Simulation summary

Calculations on CaPtO3 (space group Cmcm) with DFT-r2SCAN yield a mean linear thermal expansion coefficient at 300 K of 7.043 10⁻⁶/K, a mean Grüneisen parameter at 300 K of 1.311, a heat capacity at constant pressure at 300 K of 95.00 J/(mol K) and an entropy at 298.15 K of 89.10 J/(mol K). In the lab, it shows a Grüneisen parameter of 1.16 (291 K, expansion and compression by neutron powder diffraction). Calculations on B2 YAg with PET-OMAD-S (machine-learned potential) yield a mean linear thermal expansion coefficient at 300 K of 16.63 10⁻⁶/K, a mean Grüneisen parameter at 300 K of 1.913, a heat capacity at constant pressure at 300 K of 50.26 J/(mol K) and an entropy at 298.15 K of 91.10 J/(mol K). Calculations on CsCl-type MgY with DFT (LDA) yield a mean linear thermal expansion coefficient at 300 K of 13.99 10⁻⁶/K, a mean Grüneisen parameter at 300 K of 1.215, a heat capacity at constant pressure at 300 K of 49.64 J/(mol K) and an entropy at 298.15 K of 72.64 J/(mol K). Calculations on wurtzite GaN (space group P63mc) with DFT-PBEsol yield a mean linear thermal expansion coefficient at 300 K of 3.737 10⁻⁶/K, a mean Grüneisen parameter at 300 K of 0.814, a heat capacity at constant pressure at 300 K of 35.64 J/(mol K) and an entropy at 298.15 K of 33.00 J/(mol K). Experiment gives it a linear thermal expansion coefficient of 5.6 10⁻⁶/K (2H), a heat capacity of 35.2 J/(mol K) and a standard entropy of 36.5 J/(mol K) (powder, 298 K, heat-capacity calorimetry). With PET-OMAD-S (machine-learned potential), we obtain for Ru4AlSn3 (space group Im-3m) a mean linear thermal expansion coefficient at 300 K of 9.893 10⁻⁶/K, a mean Grüneisen parameter at 300 K of 2.226, a heat capacity at constant pressure at 300 K of 191.44 J/(mol K) and an entropy at 298.15 K of 253.20 J/(mol K). With DFT-r2SCAN, we obtain for MgCdGe2P4 (space group I-4) a mean linear thermal expansion coefficient at 300 K of 4.815 10⁻⁶/K, a mean Grüneisen parameter at 300 K of 0.644, a heat capacity at constant pressure at 300 K of 175.92 J/(mol K) and an entropy at 298.15 K of 219.76 J/(mol K). With DFT-PBEsol, we obtain for Cu2TlGaSe4 (space group I-4) a mean linear thermal expansion coefficient at 300 K of 7.636 10⁻⁶/K, a mean Grüneisen parameter at 300 K of 0.844, a heat capacity at constant pressure at 300 K of 192.00 J/(mol K) and an entropy at 298.15 K of 317.52 J/(mol K). Calculations on Ti4Pt4Sn3Si (space group P-43m) with DFT-r2SCAN yield a mean linear thermal expansion coefficient at 300 K of 7.030 10⁻⁶/K, a mean Grüneisen parameter at 300 K of 1.648, a heat capacity at constant pressure at 300 K of 280.8 J/(mol K) and an entropy at 298.15 K of 375.0 J/(mol K). With PET-OMAD-S (machine-learned potential), we obtain for γ-MoC (space group P-6m2) a mean linear thermal expansion coefficient at 300 K of 4.577 10⁻⁶/K, a mean Grüneisen parameter at 300 K of 1.516, a heat capacity at constant pressure at 300 K of 35.72 J/(mol K) and an entropy at 298.15 K of 28.34 J/(mol K). As measured, MoC (hexagonal) has a linear thermal expansion coefficient of 5.76 10⁻⁶/K. As measured, MoC (phase not stated) has a heat capacity of 8.99 cal/(mol K) (298 K) and a standard entropy of 36.7 J/(mol K) (298.15 K). Calculations on Cr3Si-type Nb3Rh with PET-OMAD-S (machine-learned potential) yield a mean linear thermal expansion coefficient at 300 K of 7.416 10⁻⁶/K, a mean Grüneisen parameter at 300 K of 1.703, a heat capacity at constant pressure at 300 K of 97.04 J/(mol K) and an entropy at 298.15 K of 145.52 J/(mol K). With PET-OMAD-S (machine-learned potential), we obtain for ferroelectric LiTaO3 a mean linear thermal expansion coefficient at 300 K of 10.93 10⁻⁶/K, a mean Grüneisen parameter at 300 K of 1.343, a heat capacity at constant pressure at 300 K of 96.65 J/(mol K) and an entropy at 298.15 K of 92.30 J/(mol K). Experiment gives it a linear thermal expansion coefficient of 4.1 10⁻⁶/K (single crystal, along c), a heat capacity of 99 J/(mol K) and a standard entropy of 90 J/(mol K) (hexagonal, 298 K). With DFT-r2SCAN, we obtain for A15 Nb3Au a mean linear thermal expansion coefficient at 300 K of 7.779 10⁻⁶/K, a mean Grüneisen parameter at 300 K of 1.946, a heat capacity at constant pressure at 300 K of 100.80 J/(mol K) and an entropy at 298.15 K of 152.80 J/(mol K). Calculations on Pd2AlSn3 (space group Pn-3m) with PET-OMAD-S (machine-learned potential) yield a mean linear thermal expansion coefficient at 300 K of 14.53 10⁻⁶/K, a mean Grüneisen parameter at 300 K of 2.042, a heat capacity at constant pressure at 300 K of 148.02 J/(mol K) and an entropy at 298.15 K of 234.90 J/(mol K). With DFT-r2SCAN, we obtain for CuBS2 (space group I-42d) a mean linear thermal expansion coefficient at 300 K of 8.150 10⁻⁶/K, a mean Grüneisen parameter at 300 K of 1.294, a heat capacity at constant pressure at 300 K of 78.80 J/(mol K) and an entropy at 298.15 K of 81.60 J/(mol K). With DFT-PBEsol, we obtain for Pd2SO (space group Fmmm) a mean linear thermal expansion coefficient at 300 K of 4.847 10⁻⁶/K, a mean Grüneisen parameter at 300 K of 0.758, a heat capacity at constant pressure at 300 K of 85.00 J/(mol K) and an entropy at 298.15 K of 102.08 J/(mol K). Calculations on PdCu (space group R-3m) with PET-OMAD-S (machine-learned potential) yield a mean linear thermal expansion coefficient at 300 K of 13.04 10⁻⁶/K, a thermal expansion coefficient across the c axis at 300 K of 12.44 10⁻⁶/K, a thermal expansion coefficient along the c axis at 300 K of 14.23 10⁻⁶/K, a mean Grüneisen parameter at 300 K of 2.239, a heat capacity at constant pressure at 300 K of 48.68 J/(mol K) and an entropy at 298.15 K of 68.88 J/(mol K).